DFT results

Within optB88-vdW, BiTeI (P3m1, no. 156) is found to have an E_form of -0.36 eV per atom. In the lab, it shows a formation enthalpy of -82.58 kJ/mol (298 K, EMF data of Aliev and Babanly 2008).

Within SevenNet-0 (machine-learned potential), AgIn8 (I4/mmm) is found to have an E_form of 0.02 eV per atom.

Within DFT (r2SCAN), GaMn4Mo (F-43m, no. 216) is found to have an E_form of 0.14 eV per atom.

Within DFT (r2SCAN), MoScAgO5 (Pna2_1, no. 33) is found to have an E_form of -2.25 eV per atom.

Within hybrid DFT (HSE06), Ni6ZrHf3 (Cm, no. 8) is found to have an E_form of -0.33 eV per atom.

Within PET-MAD-S 1.6 (machine-learned potential), Hf2TaC2N (Imm2) is found to have an E_form of -1.27 eV per atom.

Sc4Cu2ZnAl (R-3m) was studied in DFT (r2SCAN), where its E_form equals -0.36 eV per atom.

SrHCl (P4/nmm, no. 129) was studied in DFT (r2SCAN), where its E_form equals -1.82 eV per atom.

Ag2RaGeS4 (I222, no. 23) was studied in DFT (r2SCAN), where its E_form equals -0.91 eV per atom.

Within DFT (r2SCAN), Cd2TlPd6Pt3 (C2/m, no. 12) is found to have an E_form of -0.24 eV per atom.

Within DFT (r2SCAN), SnRhY (Pnma, no. 62) is found to have an E_form of -0.95 eV per atom.

Within DFT (r2SCAN), NiCo3Cr6Si2C2 (R-3m, no. 166) is found to have an E_form of -0.18 eV per atom.